Calculated properties

r2SCAN meta-GGA predicts that cubic InMn4Nb (F-43m, #216) has a net spin moment of 0.00 Bohr magnetons per atom. r2SCAN+D3(BJ) predicts that 6R-tantalum(IV) selenide (under biaxial strain of -0.5% in the (0001) plane) has a cell volume per atom of 21.7 A^3/atom. In experiments on unstrained TaSe2 (P63/mmc), the volume is 21.58 Å³/atom (diffraction). r2SCAN+U gives monoclinic Np2MgBa3O9 (C2, #5) a size of the spin moment per neptunium atom with spin-orbit interaction included of 1.64 Bohr magnetons. r2SCAN meta-GGA predicts that Ba2LaThO6 (P21/c) has a site-resolved magnetic moment (La) of 0.04 Bohr magnetons and a site-resolved magnetic moment (Th) of 0.07 Bohr magnetons. r2SCAN meta-GGA predicts that rhombohedral Ga2Cu15Ca2 (R-3m, #166) has an average Ca Bader charge of 1.40 e, an average Cu Bader charge of -0.20 e and an average Ga Bader charge of 0.10 e. r2SCAN meta-GGA predicts that 2H-copper aluminum dioxide has a direction-averaged coefficient of linear thermal expansion (CLTE) at 300 K of 6.3 ppm/K, an average linear thermal expansion coefficient between 300 and 1000 K of 8.2 ppm/K, a full-QHA average linear expansion coefficient α at 300 K of 6.5 ppm/K, a mode-averaged Grüneisen parameter ⟨γ⟩ at T = 300 K of 1.14, a (∂P/∂T)_V at 300 K of 3.3 MPa/K and a ZPE-induced relative change in equilibrium volume of 0.89 % of volume. As measured, CuAlO2 (delafossite, R-3m) has a linear thermal expansion coefficient of 4.1 10⁻⁶/K (along c). r2SCAN + SOC gives holes in the valence band of orthorhombic strontium yttrate (Cmcm, #63) a Seebeck coefficient at 600 K and a carrier concentration of 1e+18 cm⁻³ of 792 μV K⁻¹, a Seebeck coefficient at 600 K and a carrier concentration of 1e+19 cm⁻³ of 594 μV K⁻¹, a Seebeck coefficient at 600 K and a carrier concentration of 1e+20 cm⁻³ of 396 μV K⁻¹ and a Seebeck coefficient at 600 K and a carrier concentration of 1e+21 cm⁻³ of 204 μV K⁻¹. r2SCAN meta-GGA predicts that tetragonal In7MgBa2 (P-4m2, #115) has a dNN(In–In) of 2.84 Å, a Mg–In nearest-neighbor distance of 2.96 Å and a Ba–In nearest-neighbor distance of 3.73 Å. r2SCAN+rVV10 predicts that orthorhombic PmCs5O4 (Pmmn, #59) (remark: 4f levels left out) has a calculated minimum direct band gap of 1.93 eV. r2SCAN meta-GGA predicts that monoclinic dicesium potassium ferricyanide (P21/c, #14) has an energy above hull (E_hull) of 93 meV per atom, an atomisation energy per atom of 5.28 eV/atom and a density ρ of 2.47 g/cm3. r2SCAN meta-GGA predicts that orthorhombic Ag3CuSr4 (Pmm2, #25) has an interband ε2 at 3 eV of 3.8 and an interband ε2 at 5 eV of 2.0. r2SCAN meta-GGA gives FeRhIr (I4mm) an interband ε2 at 3 eV of 18 and an interband ε2 at 5 eV of 6.2. r2SCAN meta-GGA gives rhombohedral Y8GeSe3S4 (R-3m, #166) an interband ε2 at 0.5 eV of 50, an interband ε2 at 0.75 eV of 39, an interband ε2 at 1 eV of 15, an interband ε2 at 1.25 eV of 7.3, an interband ε2 at 1.5 eV of 5.0 and an interband ε2 at 2 eV of 3.6. r2SCAN+rVV10 predicts that rhombohedral Pb3SrBr8 (R-3m, #166) has an energy above hull (E_hull) of 42 meV per atom, an atomisation energy per atom of 3.28 eV/atom, a density ρ of 5.27 g/cm3 and a heat of formation with spin-orbit effects included of -1.283 eV/atom. r2SCAN+rVV10 predicts that InSn2Bi (P4/mmm) has a 11 component of the elastic stiffness tensor in Voigt notation of 53.3 GPa, a 12 component of the elastic stiffness tensor in Voigt notation of 50.3 GPa, a 13 component of the elastic stiffness tensor in Voigt notation of 49.3 GPa, a 33 component of the elastic stiffness tensor in Voigt notation of 58.3 GPa, a 44 component of the elastic stiffness tensor in Voigt notation of 14.5 GPa and a 66 component of the elastic stiffness tensor in Voigt notation of 11.0 GPa. r2SCAN meta-GGA predicts that monoclinic K2LaAgB2O6 (P21/c, #14) has a rigidity modulus of 26 GPa and a Young's modulus of 69 GPa. r2SCAN meta-GGA predicts that orthorhombic Au2Ti5Si2 (Cmce, #64) has a 3d-projected electron count per Ti site in the occupied bands of 3.0, an occupied Ti 3d band centre relative to EF of -1.71 eV, a 5d-projected electron count per Au site in the occupied bands of 9.5, an occupied Au 5d band centre relative to EF of -5.22 eV, a 3p-projected electron count per Si site in the occupied bands of 3.2 and an occupied Si 3p band centre relative to EF of -3.43 eV. HSE06 hybrid DFT predicts that rhombohedral Ga2TlLiCl8 (R-3, #148) has a calculated minimum direct band gap of 6.25 eV, a calculated Eg^SOC of 5.89 eV and a calculated minimum vertical band gap in the presence of SOC of 5.93 eV. r2SCAN meta-GGA gives tetragonal CuPdAs (I4mm, #107) a bare intraband plasma frequency ħω_p of 6.73 eV, an unscreened plasma energy (minimum over polarisation directions) of 6.34 eV, an energy of the lowest-lying plasmon of 17.32 eV, a negative of the ratio of the real to the imaginary part of the permittivity at 633 nm of 0.04, an αs (opaque sample) of 37 % and a fraction of daylight transmitted by a 10-nm-thick film of 24 %. r2SCAN meta-GGA predicts that triclinic V2CaK2O7 (P-1, #2) has a 44 component of the elastic stiffness tensor in Voigt notation of 21.8 GPa, a 55 component of the elastic stiffness tensor in Voigt notation of 28.0 GPa, a 66 component of the elastic stiffness tensor in Voigt notation of 19.6 GPa, a 14 component of the elastic stiffness tensor in Voigt notation of -1.6 GPa, a 15 component of the elastic stiffness tensor in Voigt notation of -4.7 GPa and a 16 component of the elastic stiffness tensor in Voigt notation of -9.5 GPa. r2SCAN+rVV10 predicts that amorphous Hf70Ba18Ti12 oxide (remark: a learned potential made the glass) has a minimum thermal conductivity κ_min at 300 K from the Cahill model of 0.78 W/(m·K), a high-temperature amorphous limit of thermal conductivity (Cahill–Pohl) of 0.85 W/(m·K), a longitudinal wave velocity of 4.39 km s⁻¹ and a shear-wave velocity VS of 2.22 km s⁻¹. HSE06 hybrid DFT predicts that a Pb atom occupying a Nb site in a-Nb2O5 (average over sites) (remark: this method failed its lab check; a learned potential made the glass) has an effective correlation energy U_eff at q = -2 of -0.81 eV. r2SCAN meta-GGA gives orthorhombic ordered Sn0.5Ge0.25Si0.25 (Pmm2, #25) (pressure: 0.5 GPa) a largest Si–ligand distance in the first coordination shell of 2.600 Å and a ΔV/V0 of -0.845 %. r2SCAN+rVV10 gives amorphous Ge44As26Se20Te10 (remark: a learned potential made the glass) a density ρ of 5.01 g/cm3. DFT (PBEsol) gives monoclinic AuSbSe (C2/m, #12) (pressure: 4 GPa) a DOS near EF (about ±0.2 eV) of 0.313 states/eV per atom. r2SCAN meta-GGA predicts that a (001) slab of orthorhombic ordered GdI0.5Cl2.5 (Amm2, #38) has a specific surface energy of 0.02 J/m². r2SCAN meta-GGA predicts that tetragonal Zn4ZrSc5 (P4/mmm, #123) has a Sc–Zn nearest-neighbor distance of 2.87 Å and a Sc–Zr nearest-neighbor distance of 3.22 Å. WC gives monoclinic ScNaSTe (Cc, #9) a ΔEf of -1.44 eV/atom. r2SCAN with HSE06 band edges predicts that Si on the Mg site in wurtzite-stannite MgCu2SiS4 (remark: further charges may be stable) has a double donor level (+1/+2) above Ev of 0.94 eV, a double donor level (+1/+2) below Ec of 2.12 eV, a donor level (0/+1) above Ev of 1.07 eV, a donor level (0/+1) below Ec of 1.99 eV, a transition level (-2/0) above Ev of 2.55 eV and a transition level (-2/0) below Ec of 0.52 eV. r2SCAN meta-GGA gives orthorhombic Pt3NiCaB (Cmmm, #65) a Ni-site field-gradient asymmetry parameter of 0.94, a magnitude of e²qQ/h at the Ni site of 8.93 MHz and a frequency of the uppermost Ni NQR line of 5.08 MHz. r2SCAN meta-GGA gives hexagonal Al13Au9Ca4 (P-6m2, #187) a ΔEf of -0.64 eV/atom. r2SCAN with HSE06 band edges predicts that a Cr atom occupying a Mg lattice site in tetragonal MgBaAsF (P4/nmm, #129) (in the growth environment that most promotes this defect) has a defect formation enthalpy with the Fermi energy at midgap of 0.50 eV.